Computed values

With HSE, we obtain for PtZn2Ge (P63/mmc) a computed band-gap energy of 0.0 eV. With HSE, we obtain for SrS2 (I4/mcm) a computed band-gap energy of 2.3 eV. In the lab, SrS2 (C2/c) shows a band gap of 2.47 eV (nanostructure, diffuse reflectance). With r²SCAN, we obtain for K2MgZrMo4O16 (C2/m) a computed band-gap energy of 3.6 eV. Calculations on Bi4Mg5Ba (P-3m1, #164) with HSE (remark: without spin-orbit coupling) yield a computed band-gap energy of 0.6 eV. With GW (G₀W₀@HSE06), we obtain for Ag2LaNaCl6 (R3, #146) (at 6 GPa) a computed band-gap energy of 5.1 eV. With r²SCAN, we obtain for In2AlGa2Sb5 (R3m, #160) (remark: doubtful: the gap is so narrow that the bands may be crossed or inverted) a computed band-gap energy of 0.1 eV. Calculations on Zn2Mg2Cu4Au (Imm2, #44) with GGA-PBEsol yield a computed band-gap energy of 0.0 eV. With HSE, we obtain for C8H5ClN2O (P21/c) a computed band-gap energy of 3.2 eV. With TM, we obtain for ordered W0.4Mo0.6N (P-6m2, #187) a computed band-gap energy of 0.0 eV. Calculations on the (11-20) surface of Li2YO6I (R-3) (7.7 Å film) with HISS yield a computed band-gap energy of 3.4 eV. Calculations on RhFeCaAs2 (I-4m2, #119) with r²SCAN yield a computed band-gap energy of 0.0 eV. With r²SCAN, we obtain for IrSnTe (P2_1/c, #14) a computed band-gap energy of 0.2 eV.